Crystal, Space group, System, Theory, V/N [Å³ per atom], measured
Ba2BiV2O7(PO4), P21/c, -, r2SCAN, 15, -
KBiNb2O6, I-42m, -, SevenNet-l3i5 (machine-learned potential), 13, -
Al5P2As2Bi, No. 160, -1.5% isotropic strain within the (0001) plane, PET-OMAD-S (machine-learned potential), 23, -
W2TiSb, No. 131, -, PBEsol, 16, -
NiAl2ZrN4, C2/m, -, r2SCAN, 11, -
Sn2ZnCa8, No. 12, -, r2SCAN, 33, -
Sn3Zn4CdSr2, No. 115, -, r2SCAN, 24, -
InRb2CsAs2, No. 72, -, r2SCAN+rVV10, 38, -
SnZr4PN2, No. 187, -, HSE06, 16, -
Li2TlCl3, Immm, -, BEEF-vdW, 24, -
GaLiCs2Cl6, No. 225, external pressure of 1 GPa, PET-MAD-S 1.6 (machine-learned potential), 25, -
V2GaInO8, No. 12, -, SCAN+rVV10, 12, -
V2HfN3, No. 71, -, r2SCAN, 10, -
NbP2NCl12, No. 15, -, r2SCAN+rVV10, 26, -
ZnCo4, No. 87, -, r2SCAN, 11, -
AgYEuTe3, No. 63, -, r2SCAN+rVV10, 30, -
GaLaCaO4, No. 62, -, r2SCAN, 15, GaLaCaO4 (Pna21): volume = 15.49 Å³/atom (diffraction)
Y2Co2GeSiC, Cm, -, r2SCAN, 16, -
CdCaF4, No. 123, -, vdW-DF-cx, 13, -
Ir2CrO7, No. 2, -, r2SCAN+rVV10, 10, -
delta-SnAu, -, under uniaxial strain of +0.75% in the [0001] direction, PET-OMAD-S (machine-learned potential), 23, unstrained SnAu (P63/mmc): volume = 22.35 Å³/atom (diffraction)
GaAg4Eu, No. 65, -, r2SCAN, 21, -
Ca2NbN3, Cmc21, -, r2SCAN, 16, -
Sn4H8N2S2, No. 15, +2% isotropic strain within the (001) plane, r2SCAN+rVV10, 17, -
TiTaSi2C4, No. 156, -, MS-PBEl, 12, -
UHg2F6, No. 162, -, r2SCAN+rVV10, 17, -
BaSrCl4, P4/mmm, +0.8% biaxial strain in the (110) plane, PET-OMat-S (machine-learned potential), 32, -
Zr2Sc8CdMg, No. 139, +1.6% isotropic strain within the (110) plane, r2SCAN, 24, -
NbCrCaSrO6, No. 7, -, r2SCAN+U, 12, -
Ag2SrS2, No. 164, -, PET-OMAD-S (machine-learned potential), 21, -
MgGeN2, No. 166, -3% isotropic strain within the (10-10) plane, PBEsol, 9, -
Hf2ZnN, Cmcm, -, r2SCAN, 15, -